MACE-MPA-0+D3(BJ) (machine-learned potential) run on W4S3O5 in Cm, nanosheet, 1 monolayer finished: cleavage energy = 0.12 J/m²
r2SCAN linear response, mean field run on Sr2PbCu2O5 in Cm finished: molecular-field Néel point from a linear-response calculation = 412 K
r2SCAN meta-GGA run on CdI2-type PdTe2 finished: volume per atom = 25.1 Å^3/atom [experiment: volume = 23.90 Å³/atom (113 K, diffraction)]
GGA-PBE run on zinc-blende GaP, under biaxial strain of +0.8% in the (001) plane finished: volume per atom = 21.1 Å^3/atom [experiment: unstrained GaP (F-43m): volume = 20.24 Å³/atom (diffraction)]
r2SCAN+U+rVV10 run on Cs2FeCl4 in I4/mmm finished: density = 3.59 g/cc, energy above the convex hull of competing phases = 4 meV per atom
r2SCAN meta-GGA run on HfZnGaAl in Pmmm finished: phonon-limited resistivity at 300 K along the most conductive direction (r2SCAN) = 6.73 μΩ·cm, resistivity anisotropy ρ_max/ρ_min (r2SCAN) = 1.13, phonon-limited resistivity at 77 K from the Ziman formula (r2SCAN) = 1.01 μΩ·cm, temperature coefficient of the phonon-limited resistivity at 300 K in r2SCAN = 0.37 % per K, τ_Drude (300 K, r2SCAN) = 18.9 fs, unscreened plasma frequency ωp from the r²SCAN functional = 6.01 eV
HSE06 hybrid DFT run on HgScCl4 in P-1 finished: calculated Eg (direct) = 3.75 eV
PET-OMAD-S (machine-learned potential) run on sudburyite (PdSb) in P63/mmc (remark: without LO-TO splitting) finished: top zone-centre optical mode = 198 1/cm
HSE06 hybrid DFT run on RbAc2GaSb2O10 in P4/mmm finished: calculated energy gap = 2.62 eV
DD-r2SCANH with spin-orbit coupling run on RbAu(SeO4)2 in C2/m finished: calculated energy gap = 4.70 eV
GGA-PBEsol run on TiAgAl2 in P-6m2 finished: lowest optical phonon frequency at Γ (imaginary shown as negative) = 93.26 1/cm, phonon-limited basal-plane resistivity at 300 K = 17.54 μΩ·cm, c-axis ρe-ph at 300 K = 66.76 μΩ·cm, electron mean free path (EMFP) at 300 K = 8.305 nm
PET-OMat-S (machine-learned potential) run on ZnO in F-43m, +0.75% biaxial strain in the (001) plane finished: strain energy = 0.498 meV per atom, average in-plane stress (tensile positive) = 0.818 GPa